Computed values

Mo4SSe5Te2 (P3m1), +1.6% biaxial strain in the (0001) plane; PBE0@PBE; computed Eg 1.35 eV
β-cristobalite O2Si (I-42d, tetragonal), +2.25% biaxial strain in (001), no Poisson relaxation; HSE06@PBE; computed Eg 7.55 eV; vs measured: unstrained O2Si (phase not stated): band gap = 8.8 eV
SrPtAs (P63/mmc); r2SCAN+rVV10; computed Eg 0.00 eV; vs measured: band gap = 0 eV (a metal, no gap)
monoclinic Bi2CdSe4 (C2/m, monoclinic); evGW0; computed Eg 1.64 eV
trigonal IScSe (P3m1, trigonal); HSE06; computed Eg 2.87 eV
GaAlO3 (R3m), +1% biaxial strain in the (0001) plane; rev-vdW-DF2; computed Eg 2.08 eV; vs measured: GaAlO3 (alloy, R-3c): band gap = 6.45 eV (film, XPS energy-loss onset)
Tl2Cu2ZrSe4 (C2/m); HSE06; computed Eg 0.77 eV
rhombohedral I3Tl (R-3m, rhombohedral); HSE06; computed Eg 1.83 eV
trigonal Al2InN3 (P3m1, trigonal); HSE06; computed Eg 2.33 eV
K3Cu3P2 (R-3m); HSEsol; computed Eg 2.02 eV
CsLiTe (P4/nmm); G0W0 with spin-orbit coupling; computed Eg 3.64 eV
tetragonal AuHf2Zr (P4_2/mmc, tetragonal); r2SCAN; computed Eg 0.00 eV
hexagonal B2Re, +1% axial strain in the [0001] direction; PBEsol; computed Eg 0.00 eV
tetragonal AuS2Y (P-42_1m, tetragonal); r2SCAN; computed Eg 0.88 eV
monoclinic BeO3Si (Cc, monoclinic); DD-r2SCANH; computed Eg 9.97 eV
monoclinic Nb2O6Sr (P2_1, monoclinic); r2SCAN; computed Eg 2.41 eV; vs measured: Nb2O6Sr (P21/c): band gap = 4.18 eV (powder, UV-vis diffuse reflectance absorption edge)